First-principles data

According to DFT-PBEsol, TiNbCo6 (P-6m2) has a room-temperature resistivity of 17.6 μΩ·cm.

At the DFT-PBEsol level, MgAl$_2$ intermetallic (I4/mmm) shows a room-temperature resistivity of 4.6 μΩ·cm.

At the DFT-PBEsol level, Ti2Ag (I4/mmm) (on the lattice of Zr2Ag) shows a room-temperature resistivity of 40.6 μΩ·cm.

According to DFT-r2SCAN, ordered MoSb$_{0.5}$P$_{0.5}$ (P$\bar{6}$m2) (same cell size and shape as Mo$_2$AsP) has a room-temperature resistivity of 14.5 μΩ·cm.

According to DFT-PBEsol, hcp Zn (P6$_3$/mmc) (external pressure of 15 GPa) has a room-temperature resistivity of 3.2 μΩ·cm. Experiment gives Zn (P63/mmc) at ambient pressure a resistivity of 5.8 μΩ cm (293 K, bulk metal).

At the DFT-PBEsol level, Zr$_2$B$_2$S (P$\bar{6}$m2) shows a room-temperature resistivity of 14.1 μΩ·cm.

According to DFT-PBEsol, SbAl (Pmmn) has a room-temperature resistivity of 31.2 μΩ·cm.

At the DFT-PBEsol level, NiSi2 (Fm-3m) (+4.5% shear strain between [001] and [110]) shows a room-temperature resistivity of 11.6 μΩ·cm. As measured, unstrained NiSi2 (Fm-3m) has a resistivity of 50 μΩ cm (approximate).

At the DFT-PBEsol level, Lu (P63/mmc) (+3% biaxial strain in the (0001) plane, other dimensions held) shows a room-temperature resistivity of 38.5 μΩ·cm. When unstrained Lu (P63/mmc) is measured, the resistivity is 58.2 μΩ cm (polycrystal, 295 K, handbook value).

According to DFT-r2SCAN, HfAs (hafnium arsenide) (P6$_3$/mmc) has a room-temperature resistivity of 31.6 μΩ·cm.

At the DFT-PBEsol level, Mo (external pressure of 2.5 GPa) shows a room-temperature resistivity of 5.1 μΩ·cm. Experiment gives Mo (Im-3m) at ambient pressure a resistivity of 5.3 μΩ cm (295 K, bulk pure metal).

According to DFT-PBEsol, CaAl2Ga2 (P-3m1) has a room-temperature resistivity of 25.7 μΩ·cm.